Q: What does G0W0 with the Bethe-Salpeter equation (from r2SCAN) give for NaCsH₂Se₂ in I4/m, tetragonal?
A: The theoretical optical band gap (G0W0-BSE) is 4.47 eV, the G0W0-BSE energy of the first direct exciton is 4.56 eV and the theoretical exciton binding energy E_b accounted for in the optical band gap is 0.63 eV.

Task: estimate the r2SCAN, from the optical spectrum result for Hf2NiBeSi2 in P-6m2.
Answer: plasma frequency of the Drude term 4.54 eV

Task: estimate the PBEsol result for Ge₅Si in P3m1, trigonal (+2.25% biaxial strain parallel to (112̄0)).
Answer: lattice parameter along the a axis 4.049 Å, c-axis lattice parameter 9.981 Å, ρ_calc 4.659 g/cm³, mean NN distance 2.456 Å, min. Ge–1NN distance 2.445 Å and longest Ge bond length in the first coordination shell 2.508 Å

Task: estimate the r2SCAN result for Ga₃Ni₃Sc₃H₂ in P6̄2m, hexagonal.
Answer: magnetic moment 0.00 Bohr magnetons per atom

Q: What does HSE06+D3 give for UTeO6 in P21/c?
A: The magnetic moment is 0.00 Bohr magnetons per atom.

Task: estimate the r2SCAN+rVV10 result for Pb3(CO3)2F2 in C2/m.
Answer: magnetic moment 0.00 Bohr magnetons per atom

Task: estimate the r2SCAN+rVV10 result for the (011̄2) face of InTlF₆ in R3̄, rhombohedral (atoms: as cut).
Answer: surface ionization potential (semilocal DFT) 11.31 eV and surface electron affinity (semilocal DFT) 7.84 eV

Q: What does SevenNet-0 (machine-learned potential) give for NiPdSi₂ in Pmn2₁, orthorhombic (remark: doubtful: it relaxed to a cell whose proportions differ from the given one's by over 8%)?
A: The lowest optical phonon frequency at Γ (imaginary shown as negative) is 83.01 1/cm.

Q: What does HSE06 give for TaAgO₃ in R3̄c, rhombohedral?
A: The theoretical smallest direct gap is 3.51 eV.

Q: What does vdW-DF-cx give for rhombohedral CsGeBr3 in R3m?
A: The magnetic moment is 0.00 Bohr magnetons per atom.

Task: estimate the PBEsol result for löllingite (FeAs₂) (uniaxial [100] strain of +1.5%).
Answer: lattice parameter along the a axis 5.330 Å, b 5.895 Å, c-axis lattice parameter 2.828 Å, ρ_calc 7.688 g/cm³, mean NN distance 2.332 Å and min. As–1NN distance 2.332 Å
Measurements on FeAs2 (Pnnm) find a = 5.291, b = 5.987, c = 2.88 Å (powder XRD, on the paper's own axes). Measurements on unstrained FeAs2 (loellingite, Pnnm) find a density of 7.4 g/cm³.

Task: estimate the r2SCAN result for AlV₄ in I4/mmm, tetragonal.
Answer: bulk modulus K 141 GPa

Task: estimate the Boltzmann equation in PET-MAD, on a structure that the potential relaxed and DFT didn't result for HfLi₂Sb₂ in P3̄m1, trigonal (temperature: 300, grain: 50).
Answer: MLIP-BTE fraction of phonon thermal conductivity arising from intermode tunneling at 300 K 2 %, relative weight of the four-phonon channel in the scattering of phonons that carry heat, from MLIP-based Boltzmann transport at 300 K 11 %, phonon mean free path at which the normalized cumulative κ_L reaches 0.5 (BTE with an MLFF, T = 300 K) 82.7 nm and mean LTC in 50 nm grains at 300 K from Boltzmann transport calculations using a machine-learned force field 1.59 W m⁻¹ K⁻¹

Q: What does PBEsol give for AlScN₂ in R3̄m, rhombohedral (-2.4% biaxial strain parallel to (0001))?
A: The volume per atom is 9.3 Å^3/atom.

Task: estimate the r2SCAN result for Fe₂HoBaO₅ in P4/mmm, tetragonal (remark: 4f moments left out).
Answer: magnetic moment 0.00 Bohr magnetons per atom

Task: estimate the HSE06 result for LiBaSb in P63/mmc.
Answer: theoretical smallest direct gap 1.46 eV